First-principles data

compound	symmetry	system	method	V/N [Å3/atom]	observed
triclinic AgCuF₅	P1̄, triclinic	-	r2SCAN+U	13.6	-
AgInSe2	P42/m	-0.5% uniaxial strain along [100]	PET-MAD-S 1.6 (machine-learned potential)	33.3	unstrained AgInSe2 (I-42d): volume 27.00 Å³/atom (diffraction)
Rb8Cu5Pd7S16	P-1	-	r2SCAN+rVV10	23.7	-
rhombohedral MnScO₃	R3m, rhombohedral	-	DFT (r2SCAN)	11.0	-
trigonal Fe₂CoNi₃	P3̄m1, trigonal	-	MACE-MPA-0 (machine-learned potential)	11.3	-
RuSbTe	Pmn21	-	DFT (r2SCAN)	22.6	-
orthorhombic CrMn₃N	Pmn2₁, orthorhombic	-	DFT (r2SCAN)	12.4	-
cubic MnAu₂Sn	Fm3̄m, cubic	+1.5% uniaxial strain along [111]	DFT (LDA)	17.5	-